First-principles data

Within GFN1-xTB (tight binding), monoclinic Si<sub>3</sub>Ge (C2/m, No. 12) is found to have a volume of 23 Å³ per atom.
Within r²SCAN, rhombohedral Sc<sub>2</sub>Cu<sub>2</sub>Zn<sub>15</sub> (R-3m, No. 166) is found to have a volume of 15 Å³ per atom.
Within BEEF-vdW, orthorhombic MgSc<sub>2</sub>Ta (Cmmm, No. 65) is found to have a volume of 22 Å³ per atom.
SnSi4Ge2C (Pm) (+2% biaxial strain in the (001) plane) was studied in optPBE-vdW, where its volume equals 21 Å³ per atom.
Within HISS, cubic Ti<sub>3</sub>Sn (Pm-3m, No. 221) is found to have a volume of 18 Å³ per atom.
Within MACE-MPA-0 (machine-learned potential), tetragonal MgBeZn<sub>2</sub>Se<sub>4</sub> (I-42m, No. 121) is found to have a volume of 23 Å³ per atom.
rhombohedral CdCN<sub>2</sub> (R-3m, No. 166) was studied in N12, where its volume equals 13 Å³ per atom. Experimentally, it has a volume of 13.10 Å³/atom (diffraction).
A randomly mixed alloy of BaMo<sub>x</sub>W<sub>1−x</sub>O<sub>4</sub> (x = 0.75) (I4<sub>1</sub>/a, No. 88) was studied in r²SCAN, where its volume equals 17 Å³ per atom.
Within r2SCAN+rVV10, monoclinic Sr<sub>3</sub>Th<sub>2</sub>ZrAs<sub>6</sub> (C2/m, No. 12) is found to have a volume of 28 Å³ per atom.
Within r2SCANh, Zr3N4 (Fd-3m) is found to have a volume of 14 Å³ per atom. Experiment gives Zr3N4 (I-43d) a volume of 10.94 Å³/atom (diffraction).
Within PET-OMat-S (machine-learned potential), MgAgAs-type TiPtGe (uniaxial strain ∥ [001]: +2%) is found to have a volume of 18 Å³ per atom.
Within r2SCAN+rVV10, hexagonal Ta<sub>3</sub>Te<sub>2</sub>Se<sub>4</sub> (P-6m2, No. 187) is found to have a volume of 25 Å³ per atom.
trigonal Er<sub>2</sub>NBr<sub>2</sub> (P-3m1, No. 164) was studied in r2SCAN+rVV10, where its volume equals 21 Å³ per atom.
cubic Na3Sb (Fm-3m) was studied in GGA-PBEsol, where its volume equals 26 Å³ per atom. As measured, Na3Sb (P63/mmc) has a volume of 29.48 Å³/atom (diffraction).
Within r²SCAN, orthorhombic BaCr<sub>2</sub>O<sub>4</sub> (Pmmn, No. 59) is found to have a volume of 13 Å³ per atom. Measurements on it find a volume of 13.37 Å³/atom (diffraction).
Within r²SCAN, orthorhombic Hg<sub>2</sub>CdO<sub>3</sub> (Cmc2<sub>1</sub>, No. 36) is found to have a volume of 17 Å³ per atom.